Computed values

ClRhS (No. 156) / r²SCAN+rVV10 shifted to the HSE06 gap / n(0) 2.89 / high-frequency relative permittivity 8.35 / n(589 nm) 3.26 / static electronic birefringence 0.545 / birefringence at 589 nm 0.705 / direct absorption onset at α = 1 μm⁻¹ 2.71 eV
Au2Ge2La (No. 139) / r²SCAN0 / lattice parameter along the a axis 4.462 Å / unit-cell edge length c 10.395 Å; vs experiment: a = 4.422, c = 10.45 Å (ThCr2Si2-type tetragonal, 300 K, powder XRD)
alpha-CF4, at 2 gigapascals / HSE06+BSE / ground-state direct-exciton binding energy 3.378 eV / lowest optically allowed excitonic transition energy 9.934 eV / refractive index n at 589 nm with electron-hole interaction 1.380
As3Rh (No. 204) / DFT-r2SCAN / average Bader volume per Rh atom 17.1 Å³ / average Bader volume per As atom 19.7 Å³
F-43m CuI(110) on P-4m2 InGaAs2(112) [zincblende (110)], fit 2 / r²SCAN+rVV10 with dielectric-dependent hybrid r²SCAN band edges (remark: not checked against measurements) / VBO (CuI relative to InGaAs2) -0.50 eV / CBO (CuI relative to InGaAs2) 1.84 eV
BaLa2O7W (No. 14) / DFT-r2SCAN / EFG Vzz (Ba) 9.59 ×10²¹ V/m² / Ba quadrupolar asymmetry parameter ηQ 0.76 / magnitude of the Ba quadrupole coupling constant 54.7 MHz / highest-frequency Ba NQR line 29.9 MHz / EFG Vzz (W) -6.75 ×10²¹ V/m² / W quadrupolar asymmetry parameter ηQ 0.39
Cu3NbO4 (No. 121), (101) surface plane, outermost layer half a plane of Cu, subsurface O / DFT-r2SCAN / isotropic part of the mean tensile surface stress -0.7 N/m
Ca3SbIBr2 (P4/mmm) / DFT-PBEsol / formation enthalpy -1.72 eV/atom
AuNi2In (I-4m2) / DFT-PBEsol / elastic stiffness constant C13 143.9 GPa / elastic stiffness constant C33 223.3 GPa / elastic stiffness constant C44 53.25 GPa / directionally averaged bare plasma frequency 5.214 eV / basal-plane Drude plasma energy ħω_p 4.642 eV / free-carrier plasma energy in the c direction 6.201 eV
La2O6SnSr (No. 148) / DFT-r2SCAN / bandgap pressure coefficient αP 62.6 meV/GPa / theoretical V(dE_g/dV) -6.00 eV / inverse volume compressibility 95.8 GPa
Ni(IO3)2·2H2O (No. 61) / r²SCAN+rVV10 shifted to the HSE06 gap / n(0) 1.86 / high-frequency relative permittivity 3.46 / n(589 nm) 1.90 / static electronic birefringence 0.082 / birefringence at 589 nm 0.087 / Abbe number 30
ScSe3Zr (No. 12) / DFT-r2SCAN / dNN(Zr–Se) 2.67 Å / dNN(Sc–Se) 2.68 Å